RuPt (space group R3̄m); hybrid DFT (HSE06) (remark: without LO-TO splitting); highest zone-center phonon 287 cm⁻¹
Ba4BiP3O10 (space group P1); SevenNet-0+D3(BJ) (machine-learned potential) (remark: without LO-TO splitting); highest zone-center phonon 841 cm⁻¹
BaAl2PbO6 (space group R-3); MACE-MPA-0 (machine-learned potential) (remark: without LO-TO splitting); highest zone-center phonon 552 cm⁻¹
hexagonal Na₂CO₃; DFT (r2SCAN) (remark: has imaginary modes; without LO-TO splitting); highest zone-center phonon 1462 cm⁻¹; vs expt.: Na2CO3 (C2/m): highest zone-centre phonon 1425 cm⁻¹ (film, 80 K, infrared absorption)
Rh2Al9 (space group P21/c); DFT (r2SCAN) (remark: without LO-TO splitting); highest zone-center phonon 447 cm⁻¹
PdCo₃SiGe₃ (space group Cm); DFT (PBEsol) (remark: without LO-TO splitting); highest zone-center phonon 457 cm⁻¹
Ti₂VCN₂ (space group I4/mmm); DFT (PBEsol) (remark: without LO-TO splitting); highest zone-center phonon 699 cm⁻¹
BaCaZn2Al2 (space group P-3m1); hybrid DFT (HSE06) (remark: without LO-TO splitting); highest zone-center phonon 264 cm⁻¹
PdGeSi (space group I4mm); PET-OMat-S (machine-learned potential) (remark: without LO-TO splitting); highest zone-center phonon 245 cm⁻¹
LaAgMgAl₄ (space group P4/mmm), fixed LaAgMgIn₄ cell; DFT (r2SCAN) (remark: without LO-TO splitting); highest zone-center phonon 225 cm⁻¹
Sc₃PtGa₅ (space group P6̄2m); PET-OMat-S (machine-learned potential) (remark: without LO-TO splitting); highest zone-center phonon 229 cm⁻¹
Ge₃SnO₆ (space group R3̄); DFT (PBEsol) (remark: without LO-TO splitting); highest zone-center phonon 752 cm⁻¹
Ba₃Fe₂O₆ (space group I4/mmm); r2SCAN+U (remark: without LO-TO splitting); highest zone-center phonon 600 cm⁻¹
Rb2Ga2P2S9 (space group Pmn21); r2SCAN+rVV10 (remark: without LO-TO splitting); highest zone-center phonon 651 cm⁻¹
Bi₆Se₄S₂Te₃ (space group C2/m); PET-MAD-S 1.6+D3(BJ) (machine-learned potential) (remark: without LO-TO splitting); highest zone-center phonon 223 cm⁻¹
A15 V3Ga (space group Pm-3n); DFT (r2SCAN) (remark: without LO-TO splitting); highest zone-center phonon 283 cm⁻¹
FeNbF₆ (space group P1̄); r2SCAN+U (remark: without LO-TO splitting); highest zone-center phonon 627 cm⁻¹
NiCu3Ag2 (space group P-3m1), +2% uniaxial strain along [0001], other dimensions held; DFT (r2SCAN) (remark: without LO-TO splitting); highest zone-center phonon 254 cm⁻¹
Mg₄SSeTe₂ (space group P3m1); DFT (PBEsol) (remark: without LO-TO splitting); highest zone-center phonon 362 cm⁻¹
Hg₂Al (space group P2₁/m), fixed Ag₂Al cell; DFT (PBEsol) (remark: without LO-TO splitting); highest zone-center phonon 358 cm⁻¹
ZnPtF₆ (space group R3̄); DFT (r2SCAN) (remark: without LO-TO splitting); highest zone-center phonon 619 cm⁻¹
HfZrTiS₆ (space group Cm), +2.4% strain along [010], no Poisson relaxation; rVV10 (remark: without LO-TO splitting); highest zone-center phonon 329 cm⁻¹
NiMo₈ (space group I4/mmm); PET-OMat-S (machine-learned potential) (remark: without LO-TO splitting); highest zone-center phonon 239 cm⁻¹
Ti2WCo6Ni3 (space group R3m); EAM (force field) (remark: without LO-TO splitting); highest zone-center phonon 337 cm⁻¹